Simulation summary

r2SCAN run on O3 Ra1 Si1 in Pnma finished: mean atomic volume = 17 Å3/atom
r2SCAN run on Dy1 Fe6 Sn6 in Cmcm finished: mean atomic volume = 17 Å3/atom [experimental value: Dy1 Fe6 Sn6 (Cmmm): volume = 17.04 Å³/atom (diffraction)]